* tetragonal KN3 (I4/mcm): LDA volume per atom 14.7 A^3/atom; vs observed: volume 16.62 Å³/atom (diffraction)
* Si40N40O20 glass, zirconium-for-silicon substitution, site-to-site average: HSE06 (remark: this method missed its lab check in oxides; a learned potential made the glass; only 1 of 6 sites gave a value) vertical level position in the gap measured from EV, charge change +1 to 0 1.22 eV, E_CBM − ε_vert(+1→0) 3.56 eV
* MgCdO2 (R3m): r2SCAN elastic stiffness constant C11 155 GPa, elastic stiffness constant C12 79.2 GPa, elastic stiffness constant C13 80.9 GPa, elastic stiffness constant C33 220 GPa, elastic stiffness constant C44 22.8 GPa, elastic stiffness constant C14 -15.2 GPa
* WMo (Cmmm): r2SCAN (remark: 50% if the elements aren't told apart) area fraction of the dominant facet family in the Wulff shape 29 %